Simulation summary

Crystal; Symmetry; System; Theory; Remark; Result
SrSb₂O₄; #12; -; r2SCAN+rVV10; -; bulk modulus 25 GPa
RbAlP₂S₇; #5; -; r2SCAN+rVV10; -; "average Bader volume per Rb atom 28.3 Å³; average Bader volume per Al atom 4.7 Å³; average Bader volume per P atom 10.2 Å³; average Bader volume per S atom 29.6 Å³"
Au₂ZnIn₂Se₄S; #8; -; LMBJ; -; calculated smallest direct gap 0.173 eV
Pb7SnTe8; Fm-3m; neutral Pb vacancy, site 4a at 0 0 0, Pb-rich; r2SCAN+rVV10; -; "ΔEf without atomic relaxation 1.50 eV; total moment difference (final − initial) 0.0 μB"
europium rhenium oxide Eu₃ReO₆; #14; -; r²SCAN; -; "product of resistivity and electron mean free path along the least favourable axis 92.8 ×10⁻¹⁶ Ω m²; spin polarization of the current 100 %"
Zr-Ru-Fe compound Zr₃RuFe₂; #123; (101) slab, 9.0 Å slab; GGA-PBEsol; -; workfunction 3.74 eV
ReSi/amorphous Al₂O₃; -; -; r²SCAN; "a learned potential made the glass; this method failed a lab check: effective work function on HfO₂"; WF_eff 4.069 eV
Mn-Fe-Au-Ga compound MnFeAu₄Ga₂; #123; at the lattice parameters of MnFePt₄Ga₂; GGA-PBEsol; -; net magnetic moment μ 0.79 μB per atom
manganese tin fluoride MnSnF₄; #2; -; r2SCAN+U; -; "Néel temperature TN 22 K; magnetic transition temperature (MFA) 37 K; Curie–Weiss θ -38 K; bandwidth of the spin-wave dispersion 3.9 meV; maximum magnon velocity v_max 1.6 km/s; velocity of the slowest spin waves 0.78 km/s"
Ir-Rh compound Ir₃Rh; #221; -; r²SCAN; -; "frequency of the lowest Γ-point optical mode (negative values denote imaginary frequencies) 141.0 cm⁻¹; dimensionless electron–phonon coupling λel-ph 0.441; 300 K electron mean free path 7.490 nm"
Ti2PdCu2Zn2; R-3m; -; r²SCAN; -; "mean density of states in a window of roughly ±0.2 eV centred on EF 0.359 states/eV per atom; electron spin polarization in an energy window around EF -1.37 %; shear modulus (VRH average) 48.98 GPa; Hill Young's modulus EH 131.6 GPa; single-crystal elastic constant C11 273.8 GPa; single-crystal elastic constant C12 102.5 GPa"
Ba2LuSi2O6F3; P4/mmm; -; an estimate of Ce³⁺'s light (PBEsol ΔSCF and a learned potential's force constants, scaled to measurement); -; estimated Ce³⁺ 5d→4f emission energy 3.30 eV